Crystal & Symmetry & Theory & Result & lab value \\
\hline
Ba2Sc2O5 & Pbam & r2SCAN & dω_max/dP 5.4 cm-1/GPa; γi of the highest-frequency mode 0.81; minimum mode Grüneisen parameter γ_min (ω ≥ 50 cm-1) -0.1; bulk modulus 108 GPa & - \\
CaNiGe & P4/nmm & r2SCAN & dω_max/dP 4.6 cm-1/GPa; γi of the highest-frequency mode 1.33; minimum mode Grüneisen parameter γ_min (ω ≥ 50 cm-1) 1.0; bulk modulus 65 GPa & - \\
Ba5 O6 Sr1 & #12 & r2SCAN & dω_max/dP 5.7 cm-1/GPa; γi of the highest-frequency mode 1.11; minimum mode Grüneisen parameter γ_min (ω ≥ 50 cm-1) 0.87; bulk modulus 78 GPa & - \\
Co3 Fe2 & #139 & r2SCAN & dω_max/dP 1.8 cm-1/GPa; γi of the highest-frequency mode 1.21; minimum mode Grüneisen parameter γ_min (ω ≥ 50 cm-1) 1.21; bulk modulus 202 GPa & - \\
Cd1 F6 Rh1 & #148 & r2SCAN & dω_max/dP 2.5 cm-1/GPa; γi of the highest-frequency mode 0.11; minimum mode Grüneisen parameter γ_min (ω ≥ 50 cm-1) -0.5; bulk modulus 26 GPa & - \\
Cu2 Yb1 & #74 & r2SCAN & dω_max/dP 4.2 cm-1/GPa; γi of the highest-frequency mode 1.67; minimum mode Grüneisen parameter γ_min (ω ≥ 50 cm-1) 0.6; bulk modulus 77 GPa & - \\
Bi2 Te3 & #42 & r²SCAN+rVV10 & dω_max/dP 3.2 cm-1/GPa; γi of the highest-frequency mode 0.60; minimum mode Grüneisen parameter γ_min (ω ≥ 50 cm-1) 0.4; bulk modulus 26 GPa & Bi2 Te3 (R-3m): bulk modulus = 37.4 GPa (at room temperature) \\
Al1 In1 Mg1 Se4 & #82 & r²SCAN+rVV10 & dω_max/dP 5.8 cm-1/GPa; γi of the highest-frequency mode 0.56; minimum mode Grüneisen parameter γ_min (ω ≥ 50 cm-1) -0.1; bulk modulus 36 GPa & - \\
sudovikovite (PtSe₂) & - & r²SCAN+rVV10 & dω_max/dP -1.8 cm-1/GPa; γi of the highest-frequency mode -0.17; minimum mode Grüneisen parameter γ_min (ω ≥ 50 cm-1) -0.18; bulk modulus 21 GPa & - \\
F6 Mn1 Pt1 & #148 & r²SCAN+U & dω_max/dP 3.5 cm-1/GPa; γi of the highest-frequency mode 0.16; minimum mode Grüneisen parameter γ_min (ω ≥ 50 cm-1) -0.43; bulk modulus 26 GPa & - \\
YNiGa4 & Cmcm & r2SCAN & dω_max/dP 4.5 cm-1/GPa; γi of the highest-frequency mode 1.55; minimum mode Grüneisen parameter γ_min (ω ≥ 50 cm-1) 1.0; bulk modulus 97 GPa & - \\
B1 CdTe & - & r²SCAN+rVV10 & dω_max/dP 7.1 cm-1/GPa; γi of the highest-frequency mode 5.20; minimum mode Grüneisen parameter γ_min (ω ≥ 50 cm-1) 5.2; bulk modulus 57 GPa & bulk modulus = 68.7 GPa (6-coordinate, high-pressure phase) \\
LiTiSi2O6 & C2/c & r²SCAN+U & dω_max/dP 4.0 cm-1/GPa; γi of the highest-frequency mode 0.44; bulk modulus 120 GPa & - \\
OI-HfO₂ & - & r2SCAN & dω_max/dP 3.8 cm-1/GPa; γi of the highest-frequency mode 1.15; minimum mode Grüneisen parameter γ_min (ω ≥ 50 cm-1) 0.15; bulk modulus 240 GPa & bulk modulus = 220 GPa (at room temperature, by x-ray diffraction under pressure) \\
VO(PO4) & P4/n & r²SCAN+rVV10 & dω_max/dP -2.0 cm-1/GPa; γi of the highest-frequency mode -0.06; minimum mode Grüneisen parameter γ_min (ω ≥ 50 cm-1) -0.41; bulk modulus 37 GPa & - \\
In4 Pd1 Sr1 & #63 & r2SCAN & dω_max/dP 5.4 cm-1/GPa; γi of the highest-frequency mode 1.68; minimum mode Grüneisen parameter γ_min (ω ≥ 50 cm-1) 1.1; bulk modulus 56 GPa & - \\